According to r2SCAN meta-GGA, SrAg6F8 [R-3] has a K/G of 9.34, a longitudinal speed of sound of 3.34 km s⁻¹, a transverse speed of sound of 1.02 km s⁻¹, an average acoustic velocity of 1.16 km s⁻¹, a Debye characteristic temperature of 139 K and a κph,min of 0.48 W/m-K.

According to r2SCAN meta-GGA, Y2Pt3ZnSi4 [P-4m2] (remark: metallic, and in good metals electrons carry most of the heat) has a K/G of 2.75, a longitudinal speed of sound of 4.96 km s⁻¹, a transverse speed of sound of 2.46 km s⁻¹, an average acoustic velocity of 2.76 km s⁻¹, a Debye characteristic temperature of 319 K and a κph,min of 0.83 W/m-K.

According to r2SCAN meta-GGA, RhLaN [P42/mmc] (remark: metallic, and in good metals electrons carry most of the heat) has a K/G of 3.06, a longitudinal speed of sound of 5.08 km s⁻¹, a transverse speed of sound of 2.42 km s⁻¹, an average acoustic velocity of 2.73 km s⁻¹, a Debye characteristic temperature of 310 K and a κph,min of 0.80 W/m-K.

According to r2SCAN+rVV10, C17H23Cl2N3O2Zn [P1] has a K/G of 1.91, a longitudinal speed of sound of 3.42 km s⁻¹, a transverse speed of sound of 1.90 km s⁻¹, an average acoustic velocity of 2.11 km s⁻¹, a Debye characteristic temperature of 298 K and a κph,min of 0.90 W/m-K.

According to r2SCAN meta-GGA, CrPt6Cu [P4/mmm] (remark: metallic, and in good metals electrons carry most of the heat) has a K/G of 2.78, a longitudinal speed of sound of 4.41 km s⁻¹, a transverse speed of sound of 2.17 km s⁻¹, an average acoustic velocity of 2.44 km s⁻¹, a Debye characteristic temperature of 297 K and a κph,min of 0.82 W/m-K.

At the r2SCAN meta-GGA level, Ga3Au4MgLa2 [P-4m2] (remark: metallic, and in good metals electrons carry most of the heat) shows a K/G of 3.29, a longitudinal speed of sound of 3.56 km s⁻¹, a transverse speed of sound of 1.66 km s⁻¹, an average acoustic velocity of 1.87 km s⁻¹, a Debye characteristic temperature of 200 K and a κph,min of 0.50 W/m-K.

At the r2SCAN meta-GGA level, ordered Mg0.5Zn0.5S [R3m] shows a K/G of 2.57, a longitudinal speed of sound of 5.83 km s⁻¹, a transverse speed of sound of 2.95 km s⁻¹, an average acoustic velocity of 3.31 km s⁻¹, a Debye characteristic temperature of 356 K and a κph,min of 0.85 W/m-K.

At the r2SCAN meta-GGA level, BaSrInNbO6 [F-43m] shows a K/G of 1.92, a longitudinal speed of sound of 6.54 km s⁻¹, a transverse speed of sound of 3.63 km s⁻¹, an average acoustic velocity of 4.04 km s⁻¹, a Debye characteristic temperature of 499 K and a κph,min of 1.3 W/m-K.

According to r2SCAN meta-GGA, Sc4Co2Ag [R-3m] (remark: metallic, and in good metals electrons carry most of the heat) has a K/G of 2.37, a longitudinal speed of sound of 4.79 km s⁻¹, a transverse speed of sound of 2.49 km s⁻¹, an average acoustic velocity of 2.79 km s⁻¹, a Debye characteristic temperature of 314 K and a κph,min of 0.78 W/m-K.

At the r2SCAN meta-GGA level, Al5Pd4Sr2 [Pnma] (remark: metallic, and in good metals electrons carry most of the heat) shows a K/G of 2.24, a longitudinal speed of sound of 4.92 km s⁻¹, a transverse speed of sound of 2.61 km s⁻¹, an average acoustic velocity of 2.91 km s⁻¹, a Debye characteristic temperature of 321 K and a κph,min of 0.77 W/m-K.

According to r2SCAN meta-GGA, Sr2(NO3)(OH)3 [P-62m] has a K/G of 2.91, a longitudinal speed of sound of 4.98 km s⁻¹, a transverse speed of sound of 2.42 km s⁻¹, an average acoustic velocity of 2.72 km s⁻¹, a Debye characteristic temperature of 362 K and a κph,min of 1.1 W/m-K.

At the r2SCAN meta-GGA level, SrNiCuIn [R3m] (remark: metallic, and in good metals electrons carry most of the heat) shows a K/G of 2.33, a longitudinal speed of sound of 3.88 km s⁻¹, a transverse speed of sound of 2.03 km s⁻¹, an average acoustic velocity of 2.27 km s⁻¹, a Debye characteristic temperature of 240 K and a κph,min of 0.56 W/m-K.

At the r2SCAN meta-GGA level, Sn6Fe6Lu [P6/mmm] (remark: metallic, and in good metals electrons carry most of the heat) shows a K/G of 1.63, a longitudinal speed of sound of 4.61 km s⁻¹, a transverse speed of sound of 2.68 km s⁻¹, an average acoustic velocity of 2.97 km s⁻¹, a Debye characteristic temperature of 342 K and a κph,min of 0.83 W/m-K.

At the r2SCAN meta-GGA level, MnCa3N3 [Cmcm] shows a K/G of 1.70, a longitudinal speed of sound of 7.08 km s⁻¹, a transverse speed of sound of 4.07 km s⁻¹, an average acoustic velocity of 4.52 km s⁻¹, a Debye characteristic temperature of 543 K and a κph,min of 1.4 W/m-K.

According to r2SCAN+rVV10, TbSb [Fm-3m] (remark: metallic, and in good metals electrons carry most of the heat) has a K/G of 1.60, a longitudinal speed of sound of 3.95 km s⁻¹, a transverse speed of sound of 2.31 km s⁻¹, an average acoustic velocity of 2.56 km s⁻¹, a Debye characteristic temperature of 246 K and a κph,min of 0.50 W/m-K.

According to r2SCAN+rVV10, Ba6P2I3Br [C2/m] (remark: metallic, and in good metals electrons carry most of the heat) has a K/G of 1.93, a longitudinal speed of sound of 3.28 km s⁻¹, a transverse speed of sound of 1.82 km s⁻¹, an average acoustic velocity of 2.03 km s⁻¹, a Debye characteristic temperature of 178 K and a κph,min of 0.34 W/m-K.

At the r2SCAN meta-GGA level, CuS2O7 [P-1] shows a K/G of 2.05, a longitudinal speed of sound of 4.65 km s⁻¹, a transverse speed of sound of 2.53 km s⁻¹, an average acoustic velocity of 2.82 km s⁻¹, a Debye characteristic temperature of 351 K and a κph,min of 0.95 W/m-K.

According to r2SCAN meta-GGA, Zn2AgMgY4 [R-3m] (remark: metallic, and in good metals electrons carry most of the heat) has a K/G of 1.93, a longitudinal speed of sound of 4.36 km s⁻¹, a transverse speed of sound of 2.41 km s⁻¹, an average acoustic velocity of 2.69 km s⁻¹, a Debye characteristic temperature of 278 K and a κph,min of 0.61 W/m-K.

At the r2SCAN meta-GGA level, La3Rh2PtIn3 [P-62m] (remark: metallic, and in good metals electrons carry most of the heat) shows a K/G of 3.14, a longitudinal speed of sound of 3.80 km s⁻¹, a transverse speed of sound of 1.80 km s⁻¹, an average acoustic velocity of 2.02 km s⁻¹, a Debye characteristic temperature of 210 K and a κph,min of 0.50 W/m-K.

According to r2SCAN meta-GGA, Co8Zr3Mg [R3m] (remark: metallic, and in good metals electrons carry most of the heat) has a K/G of 3.82, a longitudinal speed of sound of 5.11 km s⁻¹, a transverse speed of sound of 2.25 km s⁻¹, an average acoustic velocity of 2.54 km s⁻¹, a Debye characteristic temperature of 317 K and a κph,min of 0.94 W/m-K.

At the r2SCAN meta-GGA level, SnZn4Au3La2 [P-4m2] (remark: metallic, and in good metals electrons carry most of the heat) shows a K/G of 4.65, a longitudinal speed of sound of 3.43 km s⁻¹, a transverse speed of sound of 1.40 km s⁻¹, an average acoustic velocity of 1.59 km s⁻¹, a Debye characteristic temperature of 171 K and a κph,min of 0.45 W/m-K.

At the r2SCAN meta-GGA level, LaMg2Zn [F-43m] (remark: metallic, and in good metals electrons carry most of the heat) shows a K/G of 1.60, a longitudinal speed of sound of 4.39 km s⁻¹, a transverse speed of sound of 2.56 km s⁻¹, an average acoustic velocity of 2.84 km s⁻¹, a Debye characteristic temperature of 294 K and a κph,min of 0.64 W/m-K.

At the r2SCAN meta-GGA level, InNi2La2 [Pbam] (remark: metallic, and in good metals electrons carry most of the heat) shows a K/G of 2.53, a longitudinal speed of sound of 3.68 km s⁻¹, a transverse speed of sound of 1.87 km s⁻¹, an average acoustic velocity of 2.10 km s⁻¹, a Debye characteristic temperature of 220 K and a κph,min of 0.51 W/m-K. Measurements on InNi2La2 (tetragonal Mo2FeB2 type, P4/mbm) find a Debye temperature of 226 K (single crystal, calorimetric, specific heat).

According to r2SCAN meta-GGA, MgSc3O [Cm] (remark: metallic, and in good metals electrons carry most of the heat) has a K/G of 1.71, a longitudinal speed of sound of 6.65 km s⁻¹, a transverse speed of sound of 3.81 km s⁻¹, an average acoustic velocity of 4.23 km s⁻¹, a Debye characteristic temperature of 467 K and a κph,min of 1.1 W/m-K.